First-principles data

According to PBEsol+DMFT, Ta3W2Mo (No. 123) has a Sommerfeld constant of 10.998 mJ/(mol K²).

At the PBEsol+DMFT level, ScNbInC (No. 164) shows a Sommerfeld constant of 4.820 mJ/(mol K²).

At the PBEsol+DMFT level, SrMn2N3 (Cmcm) (on the lattice of BaMn2N3) shows a Sommerfeld constant of 13.050 mJ/(mol K²).

According to r2SCAN+rVV10, lead niobium bismuth oxide glass (Pb0.38Nb0.32Bi0.3O1.63) (remark: a learned potential made the glass) has a vibrational entropy at 300 K of 3.37 k_B per atom and a zero-point energy per atom of 54.6 meV atom⁻¹.

At the r²SCAN level, Pd3Pt4In (C2/m) shows a convex hull distance ΔE_hull of 26 meV atom⁻¹, a cohesive energy per atom of 4.92 eV atom⁻¹, a D(EF) of 1.09 per eV per atom, a band value of the electronic specific heat coefficient of 20.48 mJ/(mol K²), a mass density of 16.16 g/cc and a DFT+SOC formation energy of -0.230 eV atom⁻¹.

According to r²SCAN, NiIrO4 (No. 65) has a convex hull distance ΔE_hull of 3 meV atom⁻¹, a cohesive energy per atom of 4.82 eV atom⁻¹, a D(EF) of 0.26 per eV per atom, a band value of the electronic specific heat coefficient of 3.66 mJ/(mol K²), a mass density of 8.59 g/cc and a DFT+SOC formation energy of -0.982 eV atom⁻¹.

According to r²SCAN, Y6Ir2Ge (Immm) has a convex hull distance ΔE_hull of 95 meV atom⁻¹, a cohesive energy per atom of 5.46 eV atom⁻¹, a D(EF) of 0.52 per eV per atom, a band value of the electronic specific heat coefficient of 10.98 mJ/(mol K²), a mass density of 7.15 g/cc and a DFT+SOC formation energy of -0.692 eV atom⁻¹.

According to r2SCAN+rVV10, K3AcBi2S6 (No. 12) has a S_vib at 50 K of 64 J/(mol K), a S_vib at 100 K of 174 J/(mol K), a S_vib at 200 K of 342 J/(mol K), a S_vib at 298 K of 452 J/(mol K), a S_vib at 600 K of 656 J/(mol K) and a S_vib at 1000 K of 809 J/(mol K).

At the PBEsol+DMFT level, CoNb (Pm-3m) shows a Sommerfeld constant of 25.58 mJ/(mol K²).

According to PBEsol+DMFT, Hf4NbN4 (I4/m) has a Sommerfeld constant of 7.137 mJ/(mol K²).

According to r2SCAN+rVV10, Se-Ge-Te glass (26 at.% Ge and 24 at.% Te, balance Se) (remark: a learned potential made the glass) has a vibrational entropy at 300 K of 5.11 k_B per atom and a zero-point energy per atom of 25.8 meV atom⁻¹.

At the r²SCAN level, Cu2Ti3O8 (No. 12) shows a Cv (T = 50 K) of 32 J/(mol K), a Cv (T = 100 K) of 91 J/(mol K), a Cv (T = 200 K) of 190 J/(mol K), a Cv (T = 298 K) of 246 J/(mol K), a Cv (T = 600 K) of 300 J/(mol K) and a Cv (T = 1000 K) of 315 J/(mol K).

At the r2SCAN, harmonic, at constant volume level, RbCu2VS4 (No. 40) shows a CV(298 K) from r2SCAN harmonic phonons of 178.4 J/(mol K).

According to r²SCAN, Sc2Pt9Ag (No. 123) has a convex hull distance ΔE_hull of 22 meV atom⁻¹, a cohesive energy per atom of 5.91 eV atom⁻¹, a D(EF) of 0.89 per eV per atom, a band value of the electronic specific heat coefficient of 25.1 mJ/(mol K²), a mass density of 17.19 g/cc and a DFT+SOC formation energy of -0.714 eV atom⁻¹.

At the r²SCAN level, SrLa2B18 (No. 123) shows a convex hull distance ΔE_hull of 0.0 meV atom⁻¹, a cohesive energy per atom of 6.36 eV atom⁻¹, a D(EF) of 0.09 per eV per atom, a band value of the electronic specific heat coefficient of 4.6 mJ/(mol K²) and a mass density of 4.30 g/cc.

At the r²SCAN level, Ga4As3N (P-43m) shows a mean atomic volume Vat (T = 300 K) of 19.57 Å^3/atom, a density ρ at T = 300 K of 5.49 g/cc, a static bulk modulus B0 of 88 GPa, a B(0 K) of 86 GPa, a B(300 K) of 85 GPa and a Cp at 300 K of 180.8 J/(mol K).

According to GGA-PBEsol, L11 PtPd (R-3m) has a standard entropy at 298.15 K of 76.20 J/(mol K).

At the r2SCAN+rVV10 level, RaLaCl4 (No. 15) shows a convex hull distance ΔE_hull of 29 meV atom⁻¹, a cohesive energy per atom of 4.61 eV atom⁻¹, a D(EF) of 0.06 per eV per atom, a band value of the electronic specific heat coefficient of 0.84 mJ/(mol K²), a mass density of 4.57 g/cc and a DFT+SOC formation energy of -2.747 eV atom⁻¹.

According to r²SCAN, K3ZrIr2O9 (No. 194) has a convex hull distance ΔE_hull of 11 meV atom⁻¹, a cohesive energy per atom of 4.98 eV atom⁻¹, a D(EF) of 0.40 per eV per atom, a band value of the electronic specific heat coefficient of 14.2 mJ/(mol K²), a mass density of 5.96 g/cc and a DFT+SOC formation energy of -1.788 eV atom⁻¹.

According to r²SCAN, ScMg2Pt (No. 63) has a convex hull distance ΔE_hull of 19 meV atom⁻¹, a cohesive energy per atom of 3.98 eV atom⁻¹, a D(EF) of 0.50 per eV per atom, a band value of the electronic specific heat coefficient of 4.72 mJ/(mol K²), a mass density of 6.00 g/cc and a DFT+SOC formation energy of -0.685 eV atom⁻¹.

At the PBEsol+DMFT level, ZrNbMo (No. 156) shows a Sommerfeld constant of 8.439 mJ/(mol K²).

According to r²SCAN, Sr2Ir2CuSi3 (Amm2) has a cohesive energy per atom of 5.19 eV atom⁻¹, a D(EF) of 0.42 per eV per atom, a band value of the electronic specific heat coefficient of 7.92 mJ/(mol K²), a mass density of 7.76 g/cc and a DFT+SOC formation energy of -0.708 eV atom⁻¹.

According to r2SCAN+rVV10, BaTb2S4 (No. 62) has a Cv (T = 50 K) of 51.1 J/(mol K), a Cv (T = 100 K) of 107.1 J/(mol K), a Cv (T = 200 K) of 151.2 J/(mol K), a Cv (T = 298 K) of 163.1 J/(mol K), a Cv (T = 600 K) of 171.5 J/(mol K) and a Cv (T = 1000 K) of 173.6 J/(mol K).

At the r2SCAN, harmonic, at constant volume level, ordered Nb3Sn0.25Ge0.75 (No. 202) shows a CV(298 K) from r2SCAN harmonic phonons of 95.2 J/(mol K).

According to r2SCAN+rVV10, amorphous Zn67Ge28Al5 oxide (remark: a learned potential made the glass) has a vibrational entropy at 300 K of 2.56 k_B per atom and a zero-point energy per atom of 66.9 meV atom⁻¹.

According to r²SCAN, calcite-type ScBO3 has a mean atomic volume Vat (T = 300 K) of 10.12 Å^3/atom, a density ρ at T = 300 K of 3.41 g/cc, a static bulk modulus B0 of 170 GPa, a B(0 K) of 166 GPa, a B(300 K) of 164 GPa and a Cp at 300 K of 79.0 J/(mol K). When it is measured, the volume is 9.93 Å³/atom (diffraction), the density is 3.45 g/cm³ (calcite type) and the bulk modulus is 166 GPa (synchrotron powder XRD in a diamond anvil cell at room temperature).

According to r2SCAN+rVV10, harmonic, at constant volume, BiMgNi2O6 (No. 146) has a CV(298 K) from r2SCAN harmonic phonons of 194 J/(mol K).

At the r²SCAN level, Nb5PdPt4 (No. 123) shows a convex hull distance ΔE_hull of 16 meV atom⁻¹, a cohesive energy per atom of 6.53 eV atom⁻¹, a D(EF) of 0.60 per eV per atom, a band value of the electronic specific heat coefficient of 14.1 mJ/(mol K²), a mass density of 13.9 g/cc and a DFT+SOC formation energy of -0.623 eV atom⁻¹.

At the r²SCAN level, Sr2AuGa2 (No. 12) shows a convex hull distance ΔE_hull of 82 meV atom⁻¹, a cohesive energy per atom of 3.15 eV atom⁻¹, a D(EF) of 0.53 per eV per atom, a band value of the electronic specific heat coefficient of 6.25 mJ/(mol K²), a mass density of 6.15 g/cc and a DFT+SOC formation energy of -0.615 eV atom⁻¹.

At the r2SCAN+rVV10 level, Cd2ZnSe2S (Cmc21) shows a Cv (T = 50 K) of 56.4 J/(mol K), a Cv (T = 100 K) of 100.2 J/(mol K), a Cv (T = 200 K) of 132.6 J/(mol K), a Cv (T = 298 K) of 141.6 J/(mol K), a Cv (T = 600 K) of 147.6 J/(mol K) and a Cv (T = 1000 K) of 148.8 J/(mol K).

According to r²SCAN, Nb2W2Mo3 (C2/m) has a convex hull distance ΔE_hull of 31 meV atom⁻¹, a cohesive energy per atom of 6.60 eV atom⁻¹, a D(EF) of 0.46 per eV per atom, a band value of the electronic specific heat coefficient of 7.63 mJ/(mol K²), a mass density of 12.25 g/cc and a DFT+SOC formation energy of -0.069 eV atom⁻¹.

At the r2SCAN+U level, CdVO3 (No. 62) shows a Cv (T = 50 K) of 19.0 J/(mol K), a Cv (T = 100 K) of 43.5 J/(mol K), a Cv (T = 200 K) of 77.5 J/(mol K), a Cv (T = 298 K) of 95.5 J/(mol K), a Cv (T = 600 K) of 115.5 J/(mol K) and a Cv (T = 1000 K) of 121.0 J/(mol K).